At the DFT-r2SCAN level, YTlSi2O6 [C2/c] shows an energy above hull of 48 meV/atom, a cohesive energy of 6.18 eV/atom, a density of 5.44 g/cm³ and a formation energy with spin-orbit coupling of -2.904 eV/atom. At the r2SCAN+rVV10 level, C10H26Cl2MgN6O8 [P-1] shows a hole mass (at 2° from [110]) of 3.0 m_e and a hole mass (at 2° from [1−10]) of 7.7 m_e. At the DFT-r2SCAN level, C15 Ni2Ca [Fd-3m] (remark: the magnetic order is undecided) shows a net moment of 0.13 μB/atom. According to BEEF-vdW, GaRh2Mn [Fm-3m] ([001] axis strained uniaxially by +0.75%) has a net moment of 1.05 μB/atom. At the r2SCAN+U level, Np3MgK2O12 [P-1] shows an other spins edge below the valence band top of 0.04 eV and an other spins edge above the conduction band bottom of 0.01 eV. According to r2SCAN+rVV10, GeTeSe [P1] has an electron mass within layers of 0.38 m_e, an electron density of states mass of 0.90 m_e, an effective density of conduction states at 300 K of 2.2e+19 per cm³, a distance to the next conduction band of 0.30 eV, a hole mass of 0.84 m_e and a hole mass within layers of 0.58 m_e. At the DFT-HSE06 level, a (11-20) slab of SnCdO3 [R3c] (5.5 Å thick film) shows a calculated smallest direct gap of 2.377 eV. In experiments on bulk SnCdO3 (Pnma), the optical gap is 3.0 eV (at an unstated temperature). At the r2SCAN+U level, a (001) slab of Mo2Ga3BiLu2O12 [I41/acd] (remark: may be polar) shows a surface energy of 1.43 J/m2.